Simulation summary

KPbInCl4 [I4mm] | r²SCAN+rVV10 | V/N: 34.6 A^3/atom
orthorhombic ZrCu2 [Cmcm] | r2SCAN | V/N: 15.2 A^3/atom
monoclinic Sb2GeTe4 [C2/m] | PBEsol | V/N: 31.5 A^3/atom
tetragonal Pb2SnSTe2 [I4/mmm], under 4.5 GPa pressure | r2SCAN | V/N: 29.2 A^3/atom
cubic scandium monoxide [Fm-3m] | r2SCAN | V/N: 11.0 A^3/atom
orthorhombic GdThB8 [Cmmm] | r2SCAN | V/N: 10.6 A^3/atom
monoclinic LiH2N [C2/c] | HSE06+D3 | V/N: 8.0 A^3/atom [measured: LiH2N (I-4): volume 8.13 Å³/atom (diffraction)]
monoclinic Cs2Sn2BrCl5 [Cm] | LDA | V/N: 30.8 A^3/atom
β-silicon nitride [P63/m] | r2SCAN | V/N: 10.4 A^3/atom [measured: volume 10.39 Å³/atom (150 K, diffraction)]
orthorhombic potassium tetrafluoroferrate(III) [Pnma] | r²SCAN+U | V/N: 15.1 A^3/atom [measured: KFeF4 (Pmn21): volume 15.11 Å³/atom (diffraction)]
rhombohedral Ta3PtS4Te4 [R3m] | r2SCAN | V/N: 24.1 A^3/atom
Sr4SbTe2Cl [I4/mmm] | HSE06 | V/N: 36.4 A^3/atom
A15 Cr3Ir | r²SCAN-L | V/N: 12.3 A^3/atom [measured: volume 12.71 Å³/atom (diffraction)]
rhombohedral Rb2Ni(CO3)2 [R-3m] | r²SCAN+U | V/N: 13.0 A^3/atom
monoclinic Ag4Ge2Te5S [Cm] | HSE06 | V/N: 29.9 A^3/atom
orthorhombic Pd3Pt2Au3 [Immm] | r2SCAN | V/N: 15.9 A^3/atom
hexagonal CoNiSi [P63/mmc] | MACE-MPA-0 (machine-learned potential) | V/N: 10.8 A^3/atom
triclinic Ni2Pd5Au2 [P-1] | r2SCAN | V/N: 14.8 A^3/atom
Ga2Te5 [I4/m], +2% uniaxial strain along [100] | PBEsol | V/N: 30.6 A^3/atom
tetragonal KGaTe2 [I4/mcm] | PBEsol | V/N: 30.9 A^3/atom
cubic strontium oxide [Pm-3m] | r2SCAN | V/N: 14.9 A^3/atom [measured: SrO (Fm-3m): volume 17.19 Å³/atom (298 K, diffraction)]
tetragonal MgAu2SiSe4 [I-42m] | PET-OMat-S (machine-learned potential) | V/N: 25.5 A^3/atom
monoclinic K3NaC4N4 [Pm] | r2SCAN | V/N: 35.7 A^3/atom
monoclinic barium digermanate [C2/c] | r2SCAN | V/N: 16.7 A^3/atom
Ge [R-3m] | vdW-DF | V/N: 22.4 A^3/atom [measured: Ge (Fd-3m): volume 22.64 Å³/atom (298 K, diffraction)]
rhombohedral Ni5AuSn6 [R-3], under 8 GPa pressure | PET-OMat-S (machine-learned potential) | V/N: 17.3 A^3/atom
cubic Co2Al3Si [Fd-3m] | r2SCAN | V/N: 12.5 A^3/atom
triclinic BaHfSe3 [P-1] | PBEsol | V/N: 27.4 A^3/atom
tetragonal Ti2Ni9In [P4/mmm] | r2SCAN | V/N: 11.8 A^3/atom
monoclinic CaYMnZrO6 [Cc] | r2SCAN | V/N: 12.3 A^3/atom
Ru2P2S [C2/m] | r²SCAN+rVV10 | V/N: 14.7 A^3/atom
orthorhombic Pd5Zn2Sb [Fmm2] | r2SCAN | V/N: 15.3 A^3/atom